Calculated properties

orthorhombic Ba₅Sr (Cmmm); DFT (r2SCAN); plasma frequency: 1.80 eV; rms Fermi velocity: 3.36 ×10⁵ m/s; resistivity times mean free path: 54.0 ×10⁻¹⁶ Ω m²; lowest plasma frequency: 1.34 eV; highest plasma frequency: 2.00 eV; resistivity times mean free path along best axis: 44.5 ×10⁻¹⁶ Ω m²
monoclinic Mg₈Cd₇GeSe₈S₈ (Cm), pH: 7; a Pourbaix diagram (r²SCAN, with tabulated energies of ions and oxides); driving force to decompose in water at pH 7 and 1.23 V: 3.75 eV per atom; share of its atoms other than O and H that dissolve or leave as gas at pH 7 and 1.23 V: 100 %; volume of the solids with oxygen that it turns into at pH 7 and 1.23 V, over its own: 0.0
Ag(001)/LiTaO₃(10−10) (lithium niobate structure) interface; r²SCAN+rVV10; spacing: 1.97 Å
YAM (Y₄Al₂O₉), O interstitial (Oᵢ); hybrid DFT (HSE06); transition level above valence band (+1/0): 0.92 eV; transition level below conduction band (+1/0): 5.20 eV; transition level above valence band (0/-2): 2.61 eV; transition level below conduction band (0/-2): 3.52 eV
monoclinic Ti₂STe₃ (Pm); optPBE-vdW; density of states within about 0.2 eV of the Fermi level: 0.419 states/eV per atom
monoclinic SnGeTe₂ (Pm); r²SCAN+rVV10; percent change of axes for 1 percent of volume (a): 0.48; percent change of axes for 1 percent of volume (b): 0.19; percent change of axes for 1 percent of volume (c): 0.35
perovskite RbCoF₃; r²SCAN+U; shear modulus: 41.4 GPa; Young's modulus: 106 GPa; Poisson ratio: 0.28; density: 4.77 g/cm³; hydrostatic bulk modulus: 81.2 GPa; universal anisotropy index: 0.02; vs experiment: shear modulus 39.68 GPa (cubic perovskite, 295 K, Hill average of single-crystal elastic constants, ultrasonic pulse), Poisson's ratio 0.287 (cubic perovskite, 295 K, Hill average of single-crystal elastic constants, ultrasonic pulse), density 4.757 g/cm³ (perovskite (cubic), 295 K, X-ray), bulk modulus 80.13 GPa (perovskite (cubic), 295 K, adiabatic, ultrasonic pulse)
YPt4In2 (I4/mmm); DFT (r2SCAN); bulk modulus: 155 GPa
monoclinic In₂Si₂O₇ (20-1) (C2/m); DFT (r2SCAN); surface energy: 1.25 J/m2
monoclinic Sn₃SeS₃ (P2₁/m), for T = 300 K; r²SCAN+rVV10; median free path (heat carriers): 5.9 nm; median speed (heat carriers): 1.5 km/s; median lifetime (heat carriers): 4.1 ps
trigonal HgGeS (P3m1), (0001) in-plane biaxial strain of -1.2%; DFT-LDA (remark: doubtful: it relaxed to a cell whose proportions differ from the given one's by over 8%; without LO-TO splitting); top optical phonon: 369 cm-1
rhombohedral Na₂LaInCl₆ (R3); r²SCAN+rVV10 shifted to the HSE06 gap; refractive index at 589 nm (across c): 1.81; refractive index at 589 nm (along c): 1.79
orthorhombic VPd₅Pt₆ (Cmmm); DFT (r2SCAN); field gradient Vzz (V): 0.85 ×10²¹ V/m²; field gradient's asymmetry (V): 0.23; quadrupole coupling size (V): 1.06 MHz; highest NQR line (V): 0.227 MHz
tetragonal Ca₂ZnSbN (P4/mmm); HSE06 + spin-orbit coupling; undoped conductivity over relaxation time (300 K): 49 ×10¹⁸ per Ω m s; undoped conductivity over relaxation time (600 K): 50 ×10¹⁸ per Ω m s; undoped conductivity over relaxation time (900 K): 53 ×10¹⁸ per Ω m s
orthorhombic Ag₄Zn₅Sn (Immm); DFT (r2SCAN); permittivity at 633 nm (ε1): -17; permittivity at 633 nm (ε2): 12
C-type Lu₂Si₂O₇, Si interstitial (Siᵢ); r²SCAN with HSE06 band edges (remark: further charges may be stable); unpaired electrons (charge +4): 0.00; unpaired electrons (charge +2): 0.00; unpaired electrons (charge +1): 1; unpaired electrons (charge 0): 0.00; unpaired electrons (charge -2): 0.00
tetragonal Au₄InBi₂Sb (I4/mmm); r²SCAN+rVV10; absorption of a small sphere in water (400 to 700 nm): 7.2 μm²/μm³; absorption of a small sphere in water (700 to 1350 nm): 1.6 μm²/μm³
SrLaMgTaO6 (Pc), Ca on La's site; r²SCAN with HSE06 band edges; emission width at 300 K (electron capture at charge 0): 0.73 eV
monoclinic SrNbVO₆ (C2); DFT (r2SCAN); density: 4.37 g/cm³; energy above competing phases: -1 meV/atom; cohesive energy: 6.31 eV/atom
monoclinic CaO₂ (C2/c); hybrid DFT (HSE06); calculated band gap: 5.30 eV
a-O₀.₆La₀.₄, Gd on the La site (Gd(La)), average over sites; hybrid DFT (HSE06) (remark: this method missed its lab check; a learned potential made the glass); vertical level above valence band (charge +1 to 0): 2.37 eV; vertical level below conduction band (charge +1 to 0): 2.41 eV
monoclinic Ag₂Au₂SnGeO₄ (C2), (1+1) SL; DFT (PBEsol); hole mass (harmonic mean over directions): 0.411 m_e
hexagonal Sc₂CuAl₃ (P6₃/mmc); DFT (r2SCAN); energy of formation: -0.51 eV/atom
cubic Ti₁₅SiN₁₆ (Im-3m); DFT (r2SCAN); density: 5.37 g/cm³; energy above competing phases: 71 meV/atom; cohesive energy: 6.56 eV/atom; states at Fermi level: 0.35 per eV per atom